Calculated properties

rock-salt scandium monophosphide (Fm-3m, no. 225) by the RPA on formation and cohesion (on r²SCAN's orbitals) → cohesive energy by the RPA 5.26 eV per atom, formation energy by the RPA -1.62 eV per atom; vs expt.: cohesive energy 1062 kJ/mol, or 5.503 eV per atom (heats of formation), formation enthalpy -343 kJ/mol (298 K, Knudsen effusion at 1767-2209 K)
ZrY2N3 (C2/m, no. 12) by the RPA on formation and cohesion (on r²SCAN's orbitals) → cohesive energy by the RPA 6.71 eV per atom
δ-dinickel silicide by the RPA on formation and cohesion (on r²SCAN's orbitals) → cohesive energy by the RPA 4.77 eV per atom, formation energy by the RPA -0.439 eV per atom; vs expt.: formation enthalpy -141 kJ/mol, or -0.486 eV/atom (thermochemical value of Oelsen and Samson-Himmelstjerna)
rock-salt yttrium monosulphide (Fm-3m, no. 225) by the RPA on formation and cohesion (on r²SCAN's orbitals) → cohesive energy by the RPA 5.76 eV per atom, formation energy by the RPA -2.25 eV per atom
kesterite-type ZnAg2GeS4 by the RPA on formation and cohesion (on r²SCAN's orbitals) → cohesive energy by the RPA 3.16 eV per atom, formation energy by the RPA -0.49 eV per atom; vs expt.: ZnAg2GeS4 (phase not stated): formation enthalpy -449.2 kJ/mol (298.15 K, from equilibrium with GeS, GeS2 and ZnS, extrapolated from about 500 K, EMF of galvanic cells)
hafnium silicon selenide (HfSiSe) (P4/nmm, no. 129) by the RPA on formation and cohesion (on r²SCAN's orbitals) → cohesive energy by the RPA 5.43 eV per atom, formation energy by the RPA -1.03 eV per atom
AuCu3-type YTl3 (Pm-3m) by the RPA on formation and cohesion (on r²SCAN's orbitals) → cohesive energy by the RPA 3.00 eV per atom, formation energy by the RPA -0.27 eV per atom
ordered Sc1.5In0.5N (P63/mmc, no. 194) by the RPA on formation and cohesion (on r²SCAN's orbitals) → cohesive energy by the RPA 5.51 eV per atom